Calculated properties

A defect pair of a substitutional niobium impurity at the hafnium site and hydrogen at an interstitial site (Nb$_\text{Hf}$–H$_\text{i}$) in monoclinic HfO$_2$ was studied in HSE, where its net spin moment at charge +2 equals 0 Bohr magnetons, its net spin moment at charge +1 equals 1 Bohr magnetons, its net spin moment at charge 0 equals 0 Bohr magnetons, its net spin moment at charge -1 equals 1 Bohr magnetons and its net spin moment at charge -2 equals 2 Bohr magnetons.
Within r²SCAN, a dilute Sn solute in SrIn4 (space group I4/mmm) (remark: it replaces In; with a chemical potential of -0.09 eV for the replaced atom) is found to have a heat of solution with respect to the pure elemental solute of 0.26 eV.
Measurements on FeTe2 (Pnnm) find a density of 8.094 g/cm³ (300 K) and a cohesive energy of 3.02 eV per atom (atomization enthalpy at 298 K, from formation enthalpy). FeTe2 (space group Pa-3) was studied in r²SCAN+rVV10, where its volumetric mass density equals 7.28 g/cc, its decomposition energy (negative if stable) equals 46 meV/atom, its cohesive energy equals 3.37 eV atom⁻¹ and its D(E$_F$) equals 0.56 per eV per atom.
CrSnSeF$_2$ (space group P4/mmm, #123) was studied in r²SCAN, where its stiffness matrix element C$_{11}$ equals 162 GPa, its stiffness matrix element C$_{12}$ equals 77.5 GPa, its stiffness matrix element C$_{13}$ equals 31.4 GPa, its stiffness matrix element C$_{33}$ equals 64.8 GPa, its stiffness matrix element C$_{44}$ equals 15.1 GPa and its stiffness matrix element C$_{66}$ equals 72.0 GPa.
Within r²SCAN+rVV10, the SrSn$_2$As$_2$(0001)/aluminum antimonide (111)B interface is found to have a shortest nearest-neighbour distance across the interface of 2.48 Å and an interface dipole (ID) of -0.28 eV.
Within GGA-PBEsol, MgMnAu2 (space group Fm-3m) is found to have a magnetic moment of 1.01 μ_B/atom.
AgNiF$_2$ (space group R-3m, #166) was studied in r²SCAN+U+rVV10, where its calculated E$_g$ equals 0.00 eV.
Ni$_9$Sn$_2$S$_2$ (space group I-4m2, #119) was studied in r²SCAN, where its stiffness matrix element C$_{11}$ equals 241 GPa, its stiffness matrix element C$_{12}$ equals 128 GPa, its stiffness matrix element C$_{13}$ equals 124 GPa, its stiffness matrix element C$_{33}$ equals 236 GPa, its stiffness matrix element C$_{44}$ equals 67.1 GPa and its stiffness matrix element C$_{66}$ equals 77.8 GPa.
Within HSE06 + spin-orbit coupling, holes in Ca$_3$Zr$_2$O$_7$ (space group Cmcm, #63) is found to have a max. power factor/τ (T = 300 K) of 11 ×10¹⁰ W/(m K² s), a max. power factor/τ (T = 600 K) of 21 ×10¹⁰ W/(m K² s) and a max. power factor/τ (T = 900 K) of 24 ×10¹⁰ W/(m K² s).
Within r²SCAN, GaTa$_2$V$_2$Se$_8$ (space group Imm2, #44) is found to have a conduction-band effective mass of 1.20 m₀.
BTeF (space group Amm2, #38) was studied in r²SCAN+D3(BJ), where its calculated E$_g$ (direct) equals 1.964 eV.
AgAu$_4$Zn$_4$ (space group I4/m, #87) was studied in r²SCAN, where its orbital-resolved DOS at E$_F$ for Ag 4d (eV⁻¹ per Ag atom) equals 0.041, its orbital-resolved DOS at E$_F$ for Au 5d (eV⁻¹ per Au atom) equals 0.066 and its orbital-resolved DOS at E$_F$ for Zn 3d (eV⁻¹ per Zn atom) equals 0.006.
Within r²SCAN, CoNi$_2$RhIr (space group P2$_1$/m, #11) is found to have an electric field gradient V$_{zz}$ at Co of 2.96 ×10²¹ V/m², a Co quadrupolar asymmetry parameter η$_Q$ of 0.63, a Co quadrupolar coupling magnitude of 30.1 MHz, a highest Co NQR frequency of 6.17 MHz, an electric field gradient V$_{zz}$ at Rh of -1.08 ×10²¹ V/m² and a Rh quadrupolar asymmetry parameter η$_Q$ of 0.86.
Cu$_2$Hg$_2$SnSe$_5$ (space group Cc, #9) was studied in r²SCAN+rVV10, where its magnetic moment equals 0.00 μ_B/atom.
Within HSE06 with spin-orbit coupling where it matters, at 300 K, ThNb$_2$WO$_{10}$ (space group Cmm2, #35) (carriers: holes) is found to have a hole density-of-states effective mass (HSE06) of 3.57 m₀.
Ca$_3$LaAs$_3$ (space group R3c, #161) was studied in G0W0 from r²SCAN (with r²SCAN's spin-orbit coupling added), where its calculated direct QP gap (G₀W₀+SOC) equals 1.74 eV and its lowest direct bandgap relative to the fundamental bandgap (one-shot GW with spin-orbit interaction) equals 0.62 eV.
Ca2ZnFeO6 (space group R-3) was studied in r²SCAN, where its site-averaged Fe spin moment (incl. induced contributions) equals 3.98 Bohr magnetons.
Within LAK, AuSn$_2$In (space group I-4m2, #119) (remark: doubtful: it includes the strain energy of another functional's geometry) is found to have an enthalpy of formation of 0.24 eV atom⁻¹.
A substitutional chromium impurity at the calcium site (CrCa) in Ba$_3$Ca$_2$Si$_2$N$_6$ (space group C2/c, #15) was studied in r²SCAN with HSE06 band edges (remark: further charges may be stable), where its (2+/3+) triple donor level below the conduction band equals 2.26 eV, its (+/2+) double donor level above the valence band equals 1.14 eV, its (+/2+) double donor level below the conduction band equals 1.49 eV, its (0/+) donor level above the valence band equals 1.50 eV and its donor ionization energy (0/+) equals 1.13 eV.
Within r²SCAN + spin-orbit coupling, C16H20N2OS (space group P-1) is found to have a hole-band spin splitting of 0.00 meV, a valence-band spin-splitting constant of 0.00 eV Å, a CB spin splitting of 0.00 meV and a conduction band spin splitting parameter α$_c$ of 0.00 eV Å.
A neutral Bi vacancy in Gd3BiO3 (space group C2/m) (Bi-rich) was studied in r²SCAN, where its formation energy of the unrelaxed defect equals 3.36 eV and its change in total magnetic moment equals 1 Bohr magnetons.
Mo$_2$InGaO$_6$ (space group Pm, #6) was studied in GGA-PBEsol, where its minimum optical phonon frequency ω$_{min}$ at the Γ point (imaginary modes negative) equals 26.99 cm⁻¹.
Ti$_8$FeRuPd$_2$ (space group I4/mmm, #139) was studied in PBEsol+DMFT, where its largest persistent d-electron local moment in the paramagnet equals 0.210 Bohr magnetons, its highest instantaneous on-site magnetic moment of the d electrons equals 1.731 Bohr magnetons and its quasiparticle mass enhancement factor m*/m$_b$ equals 1.192.
CsPbMoF6 (space group Imma) was studied in r²SCAN+U, where its size of the spin moment per molybdenum atom with spin-orbit interaction included equals 1.72 Bohr magnetons and its net spin magnetisation including spin-orbit coupling equals 3.00 μB per formula unit.
a-Fe$_{45}$B$_{27}$Co$_{15}$Ta$_{13}$ was studied in r²SCAN (remark: a learned potential made the glass), where its specific mass equals 9.37 g/cc.
As measured, Co2TiSn (Fm-3m) has a formation enthalpy of -154 kJ/mol (powder, 298 K, high-temperature direct synthesis calorimetry). full-Heusler Co$_2$TiSn (at the r2SCAN geometry) was studied in RPA (remark: from ferromagnetic hcp Co, hcp Ti and white Sn), where its enthalpy of formation equals -0.37 eV atom⁻¹.
AgZn$_4$Ga$_4$ (space group I4/mmm, #139) was studied in r²SCAN, where its ρλ figure of merit along the worst transport axis equals 8.61 ×10⁻¹⁶ Ω m².
Sc4CuC2Sb (space group P-6m2) was studied in r²SCAN, where its Cu local moment equals 0.06 Bohr magnetons.
ScMg$_2$In$_4$ (space group Cmmm, #65) was studied in r²SCAN, where its bulk modulus K equals 52 GPa.
Within HSE, Mg$_2$Sn$_2$SbPAs$_2$ (space group P1, #1) (m/n superlattice, m = 2, n = 2) is found to have a volumetric mass density of 4.304 g/cc, an average nearest-neighbor distance of 2.605 Å, an a-axis length of 6.145 Å, a b-axis lattice constant of 6.155 Å, a unit cell dimension c of 12.01 Å and an avg. distance from P to its 4 NNs of 2.565 Å.
Within r²SCAN+rVV10, FrCuNpTe$_3$ (space group Cmcm, #63) is found to have a centroid of the occupied Te 5s PDOS (E$_{VBM}$ = 0) of -10.41 eV, an electron occupation of the 5p subshell per tellurium atom of 4.6 and a centroid of the occupied Te 5p PDOS (E$_{VBM}$ = 0) of -1.91 eV.
BiAlCrO$_6$ (space group P4$_2$nm, #102) was studied in r²SCAN, where its electron occupation of the 6s subshell per bismuth atom equals 1.0, its centroid of the occupied Bi 6s PDOS (E$_{VBM}$ = 0) equals -9.55 eV, its electron occupation of the 6p subshell per bismuth atom equals 1.1, its centroid of the occupied Bi 6p PDOS (E$_{VBM}$ = 0) equals -4.93 eV, its electron occupation of the 3p subshell per aluminum atom equals 0.6 and its centroid of the occupied Al 3p PDOS (E$_{VBM}$ = 0) equals -4.44 eV.